Within r2SCAN meta-GGA, IrAu2Sn4 (space group C2/m, No. 12) is found to have a bulk elastic modulus of 94 GPa. Nb5Co3 (space group P4/mmm) was studied in r2SCAN meta-GGA, where its bulk elastic modulus equals 187 GPa. TiTaS4 (space group C2/m, No. 12) was studied in r²SCAN+rVV10, where its bulk elastic modulus equals 46 GPa. In the lab, TiOCl (Pmmn) shows a bulk modulus of 31 GPa (orthorhombic layered oxyhalide, ambient-pressure phase, 300 K, synchrotron x-ray powder diffraction). Within r2SCAN meta-GGA, TiOCl (space group Pmmn, No. 59) is found to have a bulk elastic modulus of 28 GPa. Within r2SCAN meta-GGA, PdPt6Zn2 (space group C2/m) is found to have a bulk elastic modulus of 225 GPa. Bi2O(SO4)2 (space group P-1, No. 2) was studied in r2SCAN meta-GGA, where its bulk elastic modulus equals 43 GPa. Within r2SCAN meta-GGA, AgRu2O4 (space group Pnma, No. 62) is found to have a bulk elastic modulus of 197 GPa. Within PET-OMat-S+D3(BJ) (machine-learned potential), CsAuC2 (space group P42/mmc) is found to have a bulk elastic modulus of 26 GPa. PdAuZn10 (space group C2/m, No. 12) was studied in PET-OMat-S (machine-learned potential), where its bulk elastic modulus equals 85 GPa. Within r2SCAN meta-GGA, Gd4TiO4Se4 (space group C2/m) is found to have a bulk elastic modulus of 78 GPa. inverse spinel MgIn2S4 (space group Imma, No. 74) was studied in r²SCAN, Reuss's bound at 300 K, where its bulk elastic modulus equals 72 GPa. V2O3(SO4)2 (space group C2/c, No. 15) was studied in r2SCAN meta-GGA, where its bulk elastic modulus equals 36 GPa.